Calculated properties

Crystal; Space group; Case; experimental value; Functional; Remark; Result
BCa₃N₃; P4/mmm, No. 123; (001) biaxial strain, ε = -3.6%; unstrained BCa3N3 (P4/mmm): volume = 14.78 Å³/atom (diffraction); SevenNet-l3i5 (machine-learned potential); -; mean atomic volume 14 Å^3/atom
Be₂V₃; P4/mbm, No. 127; -; -; DFT (r2SCAN); -; "mass density 4.96 g/cm3; formation energy ΔEcp relative to the most competing phases 84 meV per atom; atomization energy per atom 4.39 eV atom⁻¹; total density of states (TDOS) at EF 0.85 per eV per atom"
TiSe2; -; sheet; -; r2SCAN+rVV10; doubtful: it includes the strain energy of another functional's geometry; heat of formation -1.2 eV atom⁻¹
BRh₃Sc; Pmm2, No. 25; -; -; DFT (PBEsol); -; "mass density 8.94 g/cm3; total density of states (TDOS) at EF 0.74 per eV per atom"
Ag₂CuSn; Fm-3m, No. 225; -; -; PET-MAD-S 1.6 (machine-learned potential); -; wavenumber of the lowest-lying optical phonon at the Brillouin zone centre (negative if imaginary) 75.56 cm-1
SSeW; Cm, No. 8; (100) biaxial strain, ε = -0.8%; SSeW (alloy, P63/mmc): optical gap = 1.77 eV (1 layer, micro-photoluminescence peak); DFT-LDA; -; theoretical minimum direct band gap 1.353 eV
FeI₇Nb; Cm, No. 8; -; -; r2SCAN+U; -; "mass density 4.24 g/cm3; formation energy ΔEcp relative to the most competing phases 56 meV per atom"
AsC₆F₉Sb₂; Pm, No. 6; -; -; DFT (r2SCAN); -; "mass density 3.57 g/cm3; formation energy ΔEcp relative to the most competing phases 25 meV per atom; atomization energy per atom 5.00 eV atom⁻¹; total density of states (TDOS) at EF 0.00 per eV per atom"
BGaPSb; P3m1, No. 156; -; -; DFT-LDA; -; "directionally averaged hole effective mass (harmonic mean) 0.244 m0; VRH shear modulus G 68.45 GPa; polycrystalline Young's modulus (Hill) 166.1 GPa; C11 202.1 GPa; C12 52.13 GPa"
BaBiLi; P6₃/mmc, No. 194; -; -; DFT (PBEsol); doubtful; "average high-frequency dielectric constant 13.09; orientationally averaged refractive index in the long-wavelength limit 3.618"
tetragonal indium monotelluride; I4/mcm, No. 140; (100) surface, 4.3 Å slab; bulk InTe (I4/mcm): band gap = 0.22 eV (polycrystal, optical absorption); HSEsol; -; theoretical band gap Eg 1.1 eV
Ir3Pd2Si3; Pbam; -; -; DFT (PBE); -; "mass density 12.87 g/cm3; formation energy ΔEcp relative to the most competing phases 155 meV per atom; atomization energy per atom 5.88 eV atom⁻¹; total density of states (TDOS) at EF 0.43 per eV per atom"
SSeTi; -; two-dimensional (2D) nanosheet, in the unit cell of SnSSe; -; DFT (PBEsol); -; directionally averaged hole effective mass (harmonic mean) 0.118 m0
cesium chloride; P-6m2, No. 187; -; "CsCl (Pm-3m): cohesive energy = 151.3 kcal/mol; CsCl (phase not stated): density = 3.988 g/cm³ (cubic)"; r2SCAN+rVV10; -; "mass density 3.38 g/cm3; formation energy ΔEcp relative to the most competing phases 46 meV per atom; atomization energy per atom 3.34 eV atom⁻¹"
CrB-type RuTh; -; -; formation enthalpy = -121.8 kJ/mol (orthorhombic, 298 K); rev-vdW-DF2; -; heat of formation -0.5 eV atom⁻¹
W2SSe3; C2/m; sheet, 1 layer; -; r2SCAN+D3(BJ); -; cleavage energy 0.5 J m-2
B₄GdRu₆Th; Pmmm, No. 47; -; -; DFT-LDA; -; "1/α at 30.4 nm (TDDFT) 20.6 nm; 1/α at 58.4 nm (TDDFT) 6.0 nm; reflectance at a wavelength of 30.4 nm from time-dependent density functional theory 1.16 %; reflectance at a wavelength of 58.4 nm from time-dependent density functional theory 19.2 %"
copper niobium sulfide; I222, No. 23; -; -; HSE06, on the structure from r2SCAN+rVV10, of the electrons alone, at long wavelengths; -; "HSE06 refractive index 2.756; birefringence Δn calculated with HSE06 0.389"
AlTc; P4/mmm, No. 123; -; -; DFT (r2SCAN); -; "mass density 7.40 g/cm3; total density of states (TDOS) at EF 0.867 per eV per atom"
thorium diselenide; Amm2, No. 38; -; -; rev-vdW-DF2; -; magnetization M 0.0 Bohr magnetons per atom
H₂MoTa₂; Cm, No. 8; -; -; DFT (r2SCAN); -; heat of formation -0.1 eV atom⁻¹
C₂SiTi; P-4m2, No. 115; -; -; PET-OMat-S (machine-learned potential); -; mean atomic volume 12 Å^3/atom
Nb₃Ti; P4/mmm, No. 123; -; -; PET-MAD-S 1.6 (machine-learned potential); -; wavenumber of the lowest-lying optical phonon at the Brillouin zone centre (negative if imaginary) 108.5 cm-1
Cs3FeF5; P4/mmm; -; -; r2SCAN+U; -; "mass density 4.78 g/cm3; formation energy ΔEcp relative to the most competing phases 5 meV per atom"